ScIn2Ga3N6 (P3m1)
functional: MACE-MPA-0 (machine-learned potential)
bulk modulus: 117 GPa

Y2Rh2ZnAl (Ibam)
functional: r2SCAN
states at the Fermi level: 0.60 per eV per atom

h-BN-type magnesia, under 8 GPa pressure
functional: HSE06
calculated band gap: 5.4 eV
measured: MgO (Fm-3m) at ambient pressure: band gap 7.6 eV

Hf3Fe4P4 (Immm)
functional: r2SCAN
plasma frequency: 2.40 eV
rms Fermi velocity: 2.26 ×10⁵ m/s
resistivity times mean free path: 22.8 ×10⁻¹⁶ Ω m²
lowest plasma frequency: 2.18 eV
highest plasma frequency: 2.69 eV
resistivity times mean free path along best axis: 19.8 ×10⁻¹⁶ Ω m²

Zr2Se5S (Pm)
functional: r²SCAN+D3(BJ)
mean distance from the Zr site to its 8 nearest neighbours: 2.756 Å

Al2Cr4O9(01-11) slab (P321)
functional: r2SCAN
remark: may be polar
surface energy: 2.1 J/m²

LiNbO3-type zinc metagermanate, under 3 GPa pressure
functional: r2SCAN
mean electron effective mass: 0.26 electron masses

Li3Rh2Zn (Fddd)
functional: r2SCAN
permittivity at 633 nm (ε1): 3.8
permittivity at 633 nm (ε2): 21

La4OS4Cl2 (Cmc21)
functional: r2SCAN
hole mass (along c): 2.0 m_e
hole mass (along b): 4.4 m_e
hole mass (along a): 7.5 m_e

MnIn2Cr2S6 (C2/m)
functional: r2SCAN
states at the Fermi level: 0.11 per eV per atom

Cs2CuFe3F12 (P-1)
functional: r²SCAN+U shifted to the HSE06 gap
refractive index at 589 nm (at 52° from b): 1.59
refractive index at 589 nm (at 31° from c): 1.63
refractive index at 589 nm (at 13° from a): 1.68

Mg2PtAg (Pmmm)
functional: r2SCAN
density of states within about 0.2 eV of the Fermi level: 0.277 states/eV per atom
mean Fermi velocity: 9.853 10⁵ m/s
shear modulus (Hill average): 27.56 GPa
Young's modulus (Hill average): 75.23 GPa
Poisson's ratio (Hill average): 0.365
longitudinal speed of sound in a polycrystal: 3.851 km/s

KErCl4 (C2/c)
functional: r²SCAN+rVV10 shifted to the HSE06 gap
remark: 4f levels left out
onset of direct absorption at 1 per μm: 6.61 eV
calculated onset above band gap: 0.18 eV
onset of direct absorption at 10 per μm: 6.79 eV
direct absorption at 589 nm: 0.00 per μm
efficiency of an ideal solar cell 0.5 μm thick by direct absorption: 0.0 %

MnFeCl6 (C2/m)
functional: r²SCAN+U+rVV10
site moments (Mn): -3.76 μB
site moments (Fe): 3.99 μB

ordered Sr0.25Ca0.75O (Pm-3m), iron-on-calcium substitution, at the chemical potential limit most favorable to the defect
functional: r²SCAN with HSE06 band edges
formation energy with Fermi level at valence band top (charge 0): 1.51 eV
formation energy with Fermi level at valence band top (charge -1): 5.59 eV

yttrium scandate (R-3)
functional: r2SCAN
gap slope with pressure: 12.0 meV/GPa
calculated gap slope with log volume: -1.95 eV
calculated least direct gap slope with log volume: -2.68 eV
hydrostatic bulk modulus: 163 GPa

FePtPdNi (Pmm2), -3.6% equibiaxial strain in (100), other strain components zero
functional: PBEsol
mean distance to the nearest neighbour: 2.509 Å
shortest distance from Ni to its first shell of neighbours: 2.455 Å
longest distance from Ni to its first shell of neighbours: 2.619 Å

V5Cr (Cmmm)
functional: r2SCAN
interband ε2 (0.5 eV): 77
interband ε2 (0.75 eV): 37
interband ε2 (1 eV): 21
interband ε2 (1.25 eV): 19
interband ε2 (1.5 eV): 21
interband ε2 (2 eV): 24

Mg3Se2S (Cc), magnesium monovacancy, 4a site at (0.02, 0.42, 0.01)
functional: HSE06
transition level above valence band (0/-1): 1.40 eV
transition level below conduction band (0/-1): 2.45 eV
transition level above valence band (-1/-2): 1.78 eV
transition level below conduction band (-1/-2): 2.07 eV

AlB2-type TiB2 (P6/mmm), -1.2% biaxial strain in the (10-10) plane
functional: rSCAN
volume: 8 Å³ per atom
measured: unstrained TiB2 (P6/mmm): volume 8.59 Å³/atom (diffraction)

SnTa3S6 (P63/mcm)
functional: r2SCAN
permittivity at 633 nm (ε1): 12
permittivity at 633 nm (ε2): 8.2

Rb (I4/mmm)
functional: r2SCAN
daylight through a 10 nm film: 94 %
width of hyperbolic range: 0.00 eV
mean interband ε2 from 800 to 2500 nm: 0.15

DyRh5Si3 (P63/m)
functional: r2SCAN
states at the Fermi level per eV per atom of its element (Dy 5d): 0.38
states at the Fermi level per eV per atom of its element (Rh 4d): 0.40
states at the Fermi level per eV per atom of its element (Si 3p): 0.19

La4Te3 (I-43d)
functional: r²SCAN+rVV10
reflectance (450 nm): 20 %
reflectance (550 nm): 44 %
reflectance (633 nm): 68 %
reflectance (650 nm): 68 %